rhombohedral ZnSi2C4 (R-3m) | r2SCAN meta-GGA | magnetic moment: 0.00 μB/atom
trigonal Ca2Tl9N (P-3m1) | r2SCAN+rVV10 | magnetic moment: 0.00 μB/atom
tetragonal PtS, -1.5% uniaxial strain along [001] | revTPSS | average electron effective mass: 1.13 mₑ
C4S4F6 (P-1) | r2SCAN+D4 | E_hull (compound itself excluded from the hull): 261 meV atom⁻¹
monoclinic Cu2NiAlO4 (P2/m) | r2SCAN+U | bulk modulus B: 168 GPa
wurtzite BP | r2SCAN meta-GGA | energy relative to zinc blende: 13.87 meV atom⁻¹
Y5C3 (R-3m) | r2SCAN+rVV10 | magnetic moment: 0.16 μB/atom
monoclinic Sr2CoSi2O7 (C2/c) | r2SCAN+U | magnetic moment: 0.00 μB/atom; vs lab value: Sr2CoSi2O7 (P-421m): saturation moment per atom 0.2917 μB (single crystal, in a saturating field, 2 K, high-field magnetization up to 32 T)
hexagonal Ir3CdB4 (P63/m) | DFT (PBEsol) | calculated bandgap: 0.00 eV
hexagonal HfTaN2 (P-6m2), (11-20)-oriented surface, 4.5 Å film | DFT (PBE) | calculated bandgap: 0.00 eV
cubic Pt3Ga7 (Im-3m) | PBEsol, at 300 K with vibrations | V(300 K) from PBEsol including phonons: 17.01 Å3/atom
antifluorite K2S, +2% uniaxial strain along [111] | DFT (PBEsol) | lowest q = 0 optical phonon frequency ν_opt (minus sign if imaginary): 124.9 cm⁻¹ | directionally averaged lattice thermal conductivity κL at 300 K: 3.305 W/(m K) | κ_lat ⊥ c at 300 K: 3.371 W/(m K) | c-axis component of the lattice thermal conductivity tensor at 300 K: 3.174 W/(m K) | directionally averaged lattice thermal conductivity at 300 K without isotope scattering: 3.326 W/(m K)